Calculations on Ga3 Ni1 Pd4 Sr2 (P-4m2, no. 115) with DFT-r2SCAN yield a states at the Fermi level of 0.59 per eV per atom.
Calculations on Ca1 In4 La1 (Imm2, no. 44) with DFT-HSE06 yield a formation energy of -0.6 eV/atom.
Calculations on Ca1 Se3 Sr2 (Cmcm, no. 63) (+2.25% shear strain between [001] and [010]) with DFT-HSE06 yield a theoretical smallest direct gap of 2.747 eV, a hole mass (harmonic mean over directions) of 0.387 m_e, an energy relative to the unstrained cell of 1.019 meV/atom and a shear stress of 0.493 GPa.
Calculations on Mg1 Rh2 Ta1 (Fm-3m, no. 225) with DFT (LDA) yield a density of states within about 0.2 eV of the Fermi level of 0.775 states/eV per atom and a mean Fermi velocity of 3.063 10⁵ m/s.
Calculations on ZrPtSi2 (Cmcm) with DFT-r2SCAN yield a formation energy of -0.9 eV/atom.
Calculations on CrB-type ScGa with DFT-HSE06 (remark: doubtful: it includes the strain energy of another functional's geometry) yield a formation energy of -0.7 eV/atom.
Calculations on Au4 Pd1 Zr1 (C2/m, no. 12) with DFT-r2SCAN (remark: metallic, and in good metals electrons carry most of the heat) yield a bulk over shear modulus of 3.65, a longitudinal sound speed of 3.79 km/s, a transverse sound speed of 1.70 km/s, a mean sound speed of 1.91 km/s, a Debye temperature of 220 K and a minimum lattice thermal conductivity of 0.59 W/(m K).
Calculations on Mo3 Nb1 Ta1 (C2/m, no. 12) with DFT-r2SCAN yield a quadrupole coupling size (Nb) of 9.28 MHz and a highest NQR line (Nb) of 1.47 MHz.
Calculations on Cu1 Pd4 Zn5 (P4/mmm, no. 123) with DFT-r2SCAN yield a shear modulus of 51.1 GPa, a Young's modulus of 138 GPa, a Poisson ratio of 0.35, a density of 9.94 g/cm³, a hydrostatic bulk modulus of 155 GPa and a universal anisotropy index of 2.7.
With DFT-r2SCAN, we obtain for Ba5 Ga5 Sb1(10-11) (P-6m2, no. 187) a surface energy of 0.6 J/m2.
With r2SCAN+U, we obtain for YCrNbO6 (Pmn21) a density of 5.32 g/cm³ and an energy above competing phases of 72 meV/atom.
With r2SCAN+U+rVV10 shifted to the HSE06 gap, we obtain for Br6 Cr1 K1 Sc1 (C2/c, no. 15) an onset of direct absorption at 1 per μm of 2.96 eV, a theoretical onset above band gap of 0.07 eV, an onset of direct absorption at 10 per μm of 5.09 eV, a direct absorption at 589 nm of 0.00 per μm and an efficiency of an ideal solar cell 0.5 μm thick by direct absorption of 1.9 %.
Calculations on F7 K2 Li2 Sr1 (C2/m, no. 12) with r2SCAN shifted to the HSE06 gap yield an electronic permittivity of 9.73, a birefringence at long wavelengths of 2.986, a birefringence at 589 nm of 0.068, an onset of direct absorption at 1 per μm of 0.60 eV and a theoretical onset above band gap of 0.00 eV.
Calculations on a (001) film of Ni2AuCu8 (about 11 Å thick (on the ordered crystal's own axes), with Pt for the outermost Cu) with DFT-PBEsol yield a work function of 5.0 eV.
With DFT-r2SCAN, we obtain for Ag1 B1 Hf1 (Cmcm, no. 63) a shear modulus of 108 GPa, a Young's modulus of 267 GPa, a Poisson ratio of 0.24, a density of 11.7 g/cm³, a hydrostatic bulk modulus of 167 GPa and a universal anisotropy index of 0.59.
With r2SCAN+rVV10, we obtain for trirhenium nonachloride (R-3m, no. 166) an exfoliation energy of 12.0 meV/Å², an exfoliation energy of 45 meV/atom and a layer ionisation energy of 6.85 eV.
Calculations on the point defect Mg(i) in Mg2 N3 V1 (Cmc2_1, no. 36) (in the growth that favours it most) with r2SCAN with HSE06 band edges (remark: further charges may be stable) yield a formation energy with Fermi level at valence band top (charge +2) of -1.89 eV and a formation energy with Fermi level at valence band top (charge +1) of 0.21 eV.
With r2SCAN+rVV10, we obtain for As2 Au1 Sn4 (P-1, no. 2) a permittivity at 633 nm (ε1) of -11 and a permittivity at 633 nm (ε2) of 26.
With DFT-r2SCAN, we obtain for orthorhombic Y2TiO5 (remark: or more) an electron mass in the heaviest direction of 50 mₑ and a hole mass in the heaviest direction of 50 mₑ.
Calculations on Cl4 Fr1 K1 Mn1 (P2_1/m, no. 11) with r2SCAN+U+rVV10 yield a sizes of spin moments (with spin-orbit coupling, Mn) of 4.27 μB.
Calculations on Cr on Y's site in YBO2Se (Cmc21) with r2SCAN with HSE06 band edges (remark: further charges may be stable) yield a unpaired electrons (charge 0) of 3, a unpaired electrons (charge -1) of 4 and a unpaired electrons (charge -2) of 5.
With DFT-HSE06, we obtain for Ag2 Cs4 P1 S8 V1 (P-1, no. 2) a formation energy of -1.0 eV/atom.
Calculations on Ge2 O6 Sn1(11-1) (C2/c, no. 15) (outermost layer O, subsurface Ge, from the bulk band edges) with DFT-HSE06 yield a surface electron affinity of 5.6 eV.
With r2SCAN+rVV10 with HSE06 band edges, we obtain for TiB2(10-12) (P6/mmm)/Ag2BaGeS4(001) (I-42m) (remark: this method failed a lab check: a barrier's change between two metals on one substrate) an electron barrier of 0.97 eV and a hole barrier of 0.66 eV.
With DFT-r2SCAN, we obtain for C14 HfAl2 (P63/mmc) a bulk modulus of 128 GPa.
Calculations on Ba2 Cl7 Gd1 (P2_1/c, no. 14) with r2SCAN+rVV10 yield an other spins edge below the valence band top of 0.03 eV and an other spins edge above the conduction band bottom of 1.16 eV.
With DFT-PBEsol, we obtain for F6 In1 La1 (Fm-3m, no. 225) a volume of 21 Å³/atom.
Calculations on NiPS3 (R-3) with r2SCAN+rVV10 (remark: without LO-TO splitting) yield a highest zone-center phonon frequency of 572 cm-1. When NiPS3 (monoclinic layered, C2/m) is measured, the highest zone-centre phonon is 588.4 cm⁻¹ (single crystal, 300 K, Raman).
With DFT-r2SCAN, we obtain for Ga1 Nb6 Rh1 (Pm-3, no. 200) an interband ε2 (3 eV) of 17 and an interband ε2 (5 eV) of 10.
With DFT-r2SCAN, we obtain for Cu2 K1 S1 Se1 (I4mm, no. 107) a nearest neighbours (Cu–S) of 2.33 Å, a nearest neighbours (Cu–Se) of 2.46 Å and a nearest neighbours (K–S) of 3.31 Å.
Calculations on HgMnI3 (P-1) with r2SCAN+U+rVV10 yield a hole mass (at 11° from c) of 1.3 m_e, a hole mass (at 9° from the normal to the bc plane) of 4.3 m_e and a hole mass (at 11° from b) of 6.1 m_e.
With DFT-r2SCAN, we obtain for Nb5Cu4Si4 (I4/m) an electron phonon coupling lambda of 0.20, a three lowest branches share of lambda of 9 %, a superconducting temperature of 0.00 K, a superconducting temperature anisotropic of 0.00 K, a Sommerfeld coefficient with phonon enhancement of 9.9 mJ/(K² mol of formula units) and a states of both spins at Fermi level of 0.27 per eV per atom.